V$_2$WS$_2$Se$_4$ (space group P3m1, No. 156) by PBEsol+DMFT -> Sommerfeld constant 27.855 mJ/(mol K²)
CuNi$_5$ (space group P4/mmm, No. 123), using the Ni$_5$Ag cell parameters by PBEsol+DMFT -> Sommerfeld constant 157.08 mJ/(mol K²)
(001)-oriented AgCr$_2$S$_4$ surface (space group C2/m, No. 12), 5.3 Å thick by PBEsol+DMFT -> Sommerfeld constant 12.033 mJ/(mol K²)
SnNi$_5$Mg (space group P4/mmm, No. 123), using the MgPd$_5$Sn cell parameters by PBEsol+DMFT -> Sommerfeld constant 68.474 mJ/(mol K²)
WTiTa$_2$C$_3$ (space group R3m, No. 160) by PBEsol+DMFT -> Sommerfeld constant 9.058 mJ/(mol K²)
Pd$_5$Mg (space group Cmmm, No. 65), external pressure of 4.5 GPa by PBEsol+DMFT -> Sommerfeld constant 10.368 mJ/(mol K²)
NiLaO$_3$ (space group Imma, No. 74) by PBEsol+DMFT -> Sommerfeld constant 9.380 mJ/(mol K²) [experiment: NiLaO3 (R-3c): Sommerfeld coefficient 11.7 mJ/(mol K²) (on a single crystal)]
PdFeP (space group P4/nmm, No. 129) by PBEsol+DMFT -> Sommerfeld constant 10.239 mJ/(mol K²)
PdRh$_2$Co (space group I$\bar{4}$m2, No. 119) by PBEsol+DMFT -> Sommerfeld constant 44.52 mJ/(mol K²)
Ti2ZrS5Se (space group P3m1) by PBEsol+DMFT -> Sommerfeld constant 0.774 mJ/(mol K²)
TaVPt2 (space group P4/mmm) by PBEsol+DMFT -> Sommerfeld constant 8.080 mJ/(mol K²)
GaFe$_6$Ge$_2$ (space group P$\bar{6}$2m, No. 189) by PBEsol+DMFT -> Sommerfeld constant 202.05 mJ/(mol K²)
VMnFeAl (space group F-43m) by PBEsol+DMFT -> Sommerfeld constant 16.736 mJ/(mol K²)
VHf$_6$As$_2$ (space group P$\bar{6}$2m, No. 189) by PBEsol+DMFT -> Sommerfeld constant 15.831 mJ/(mol K²)
NiScNS (space group P4/mmm, No. 123) by PBEsol+DMFT -> Sommerfeld constant 4.728 mJ/(mol K²)
AlCoGe (space group P4$_2$/mmc, No. 131) by PBEsol+DMFT -> Sommerfeld constant 5.631 mJ/(mol K²)